DFT results

Formula  Space group  System  Functional  Remark  Result  experiment
triclinic Tl2NiSbO5  P1  -  the learned potential PET-OMATPES, at its own relaxed structure and not DFT's  -  equilibrium volume predicted by a machine-learned interatomic potential 15.80 Å^3/atom; ML-potential energy of formation for structures optimised with the same potential -1.154 eV per atom; ΔE_MLIP vs. competing phases (all phases MLIP-relaxed) 51 meV/atom  -
monoclinic Cs3Au5Te4  C2/m  -  r2SCAN+rVV10  -  cell volume per atom 37.4 Å^3/atom  -
MnP-type NiSi  Pnma  -  DFT-r2SCAN  -  highest Γ-point phonon frequency without LO–TO splitting 414 1/cm; wavenumber of the softest optical phonon 159 1/cm; r.m.s. frequency √⟨ω²⟩ of the vibrational modes 276 1/cm  NiSi (Pnma): highest zone-centre phonon 398 cm⁻¹ (film, Raman scattering at room temperature)
OsAl2  I4/mmm  +0.5% biaxial strain in the (110) plane  DFT-PBEsol  -  VRH shear modulus G 146.9 GPa; isotropic Young's modulus in the Voigt–Reuss–Hill (VRH) scheme 351.8 GPa; total energy per atom referenced to zero strain 0.939 meV/atom; average in-plane stress (σ_xx + σ_yy)/2 (tensile > 0) 2.201 GPa; Voigt-Reuss-Hill Poisson ratio ν_VRH 0.197  -
tetragonal PuGa2Al2  I4/mmm  -  DFT-PBE  -  mass per unit volume 7.51 g/cc; energy relative to the most stable decomposition products 6 meV/atom; E_coh 3.40 eV per atom; DOS at the Fermi level 1.41 per eV per atom  -
brucite MgH2O2  P-3m1  sheet, 1 layer  SevenNet-0+D3(BJ) (machine-learned potential)  -  cleavage energy 0.49 J/m2  -
rhombohedral KBO2  R-3c  -  DFT-r2SCAN  with a line 98% as strong at 124 cm⁻¹  position of the strongest Raman peak between 120 and 400 cm⁻¹ 185 1/cm  -
BaIr3ZnAl4  Cmcm  -  DFT-PBEsol  -  mass per unit volume 8.95 g/cc; DOS at the Fermi level 0.35 per eV per atom  -
tetragonal Ti2NbCN2  I4/mmm  in the Ti2VCN2 lattice  DFT-PBEsol  -  ⟨d_NN⟩ 2.068 angstrom; mean distance between the niobium site and the 6 closest atoms 2.107 angstrom  -
hexagonal SrZnSi  P63/mmc  -  r2SCAN, from the optical spectrum  -  intraband plasma frequency 1.77 eV  -
tetragonal LiFeO2  I-42d  -  PBE+U  -  cell volume per atom 11.3 Å^3/atom  -
monoclinic YSc5Ni2  P21/m  -  DFT-PBE  -  E_f -0.27 eV per atom  -
MoTe4Br  P-1  sheet, 1 layer  r2SCAN+rVV10  -  cleavage energy 0.30 J/m2  -
Mo3Ni  Pm-3m  -  DFT-PBEsol  -  elastic stiffness coefficient c44 147.8 GPa; Voigt-Reuss-Hill Poisson ratio ν_VRH 0.348; v_L (polycrystal) 6.110 km/s; aggregate shear-wave velocity V_S 2.950 km/s; elastic-constant Debye temperature T_D 409.2 K  -
Y5In3  I4/mcm  -  DFT-r2SCAN  -  theoretical electronic band gap 0.00 eV  -
Fe3PdN  Pm-3m  -  DFT-r2SCAN  -  magnetization M 1.76 μB/atom  -
3R-MoS2  R3m  -  r2SCAN+rVV10  -  wavenumber of the softest optical phonon 288 1/cm; frequency of the highest optical mode at the Γ point (LO–TO splitting included) 471 1/cm  -
monoclinic MgH2SO4F2  P21/c  -  HSE06+D3  -  magnetization M 0.00 μB/atom  -
rhombohedral YSc2In2N5  R3m  -  DFT (LDA)  doubtful: it includes the strain energy of another functional's geometry  E_f -1.34 eV per atom  -
K2NiCoF6  P4/mmm  -  r2SCAN+U  -  mass per unit volume 3.91 g/cc; energy relative to the most stable decomposition products 0 meV/atom  -
CdMg2N2  P-3m1  -  DFT-PBEsol  -  wavenumber of the lowest-lying optical phonon at the Brillouin zone centre (negative if imaginary) 100.6 1/cm  -
tetragonal Rb3VO8  I-42m  -  DFT-PBEsol  doubtful  orientationally averaged effective hole mass (harmonic average) 4.010 m_0  -
Sr2ZrSnO6  I4/m  +2.25% biaxial strain in the (001) plane  DFT-r2SCAN  -  cell volume per atom 14.1 Å^3/atom  -
rhombohedral CuAlTi2O6  R3  -  GW (G₀W₀@PBEsol)  -  theoretical minimum direct band gap 1.959 eV  -
hexagonal VSe  P63/mmc  double counting: following, kelvin: 600  PBEsol+DMFT at 600 K  -  proportion of states on the magnetic ions at the poorer edge of the DMFT band gap, defined as 0 if the gap is absent or set by a broad band 85 %  -
tetragonal HeTi2Ni2Al10  I4/mmm  -  DFT-r2SCAN  -  E_f -0.30 eV per atom  -
wurtzite ZnO  -  +2% equibiaxial strain in (0001), other strain components zero  DFT-r2SCAN  -  CBM effective mass 0.18 m_0  unstrained ZnO (P63mc): electron mass 0.3 m_e
rhombohedral ZnSiN2  R3m  -1.5% biaxial strain parallel to (0001)  DFT-PBEsol  -  a-axis lattice constant 3.010 angstrom; c-axis lattice parameter 15.60 angstrom; mass per unit volume 4.944 g/cc; ⟨d_NN⟩ 1.768 angstrom; d_min(N–first shell) 1.647 angstrom; longest N–X distance (X = first-shell neighbor) 2.082 angstrom  -
orthorhombic AgSr2BiS4  Cmmm  -  DFT-r2SCAN  -  E_f -1.36 eV per atom  -
hexagonal YZnGa  P-6m2  -  DFT-r2SCAN  -  mass per unit volume 6.22 g/cc; E_coh 3.47 eV per atom; DOS at the Fermi level 0.124 per eV per atom  -
rhombohedral MgTiBr4  R-3m  -  r2SCAN+rVV10  -  maximum on-site magnetic moment 1.52 μB; saturation magnetization 0.00 T  -
tetragonal perovskite NaTaO3  -  -  RPBE  -  theoretical electronic band gap 2.40 eV  NaTaO3 (phase not stated): band gap 4.0 eV (powder, NiO-loaded photocatalyst)